Computed values

Within r2SCAN shifted to the HSE06 gap with spin–orbit coupling, SnAs4Te7 in P-3m1, No. 164 is found to have a long-wavelength index of refraction of 8.03, a high-frequency dielectric constant of 64.5, a 589 nm refractive index of 4.31, a Δn(λ → ∞) of 1.048, a birefringence at 589 nm of 0.896 and an absorption threshold for vertical transitions at α = 1 μm⁻¹ of 0.33 eV.
Within hybrid DFT (HSE06), ordered Sn0.125Ge0.375Si0.5 in I-42m, No. 121 is found to have a net spin moment of 0.00 μB per atom.
The point defect Mn$_\text{Ga}$ in amorphous InGaZnO$_{4}$ was studied in hybrid DFT (HSE06) (remark: this method failed its lab check; a learned potential made the glass), where its standard deviation of the (+1/0) charge transition level above the VBM across sites equals 0.19 eV.
FeLiPO4 in Pnma, No. 62 was studied in PBE+D3 (remark: D3 may have made this false), where its spin moment at the Fe site equals 3.29 Bohr magnetons. As measured, it has an ordered moment of 3.93 μB (olivine, single crystal, for Fe, 10 K, single-crystal neutron diffraction).
SnGe3Se3Te in Pm, No. 6 (+1.12% [010]/[100] shear strain) was studied in rev-vdW-DF2, where its computed minimum direct energy gap equals 0.545 eV.
CuScS2 in P3m1 was studied in DFT (r2SCAN), where its percent expansion of the a axis for 1% volume expansion equals 0.33 and its percentage change in lattice constant c for a volume change of 1% equals 0.34.
MnZn3 in P63/mmc was studied in DFT (r2SCAN), where its compression modulus equals 94 GPa.
Within r2SCAN with HSE06 band edges, a gallium monovacancy (V_Ga) in Ga2Ag2Se3S in C2, No. 5 (in the growth regime where the defect forms most readily) is found to have a formation energy with the Fermi level at midgap of 1.94 eV.
the CuInS2(110) [I-42d]/SiGe(110) [F-43m] interface was studied in r2SCAN+rVV10 with dielectric-dependent hybrid r2SCAN band edges (remark: not checked against measurements), where its VBM of CuInS2 relative to SiGe equals -0.81 eV and its CBM of CuInS2 relative to SiGe equals -0.67 eV.
C32H22F2N6NiS4 in P-1, No. 2 was studied in r2SCAN+rVV10, where its Ni 3d electron count per atom (filled states) equals 8.8, its band center ε_3d − E_VBM of occupied Ni states equals -1.00 eV, its C 2p electron count per atom (filled states) equals 2.6, its band center ε_2p − E_VBM of occupied C states equals -6.18 eV, its N 2p electron count per atom (filled states) equals 3.2 and its band center ε_2p − E_VBM of occupied N states equals -5.04 eV.
Within DFT (r2SCAN), the calcium iridium silicide Ca2IrSi2 in C2/m, No. 12 (remark: metallic, and in good metals electrons carry most of the heat) is found to have a Pugh's ductility index (B/G) of 1.39, a longitudinal sound velocity vL of 5.17 km s⁻¹, a transverse sound velocity of 3.13 km s⁻¹, a mean sound velocity vm of 3.46 km s⁻¹, a Debye temperature θD of 377 K and a minimum phonon thermal conductivity of 0.85 W/m-K.
Within r2SCAN+U, RhNiAsO6 in P-31c, No. 163 (absolute temperature 600 K) is found to have a frequency at which the normalised accumulated lattice thermal conductivity reaches 50% of 85 1/cm and a frequency at which the normalised accumulated lattice thermal conductivity reaches 90% of 213 1/cm.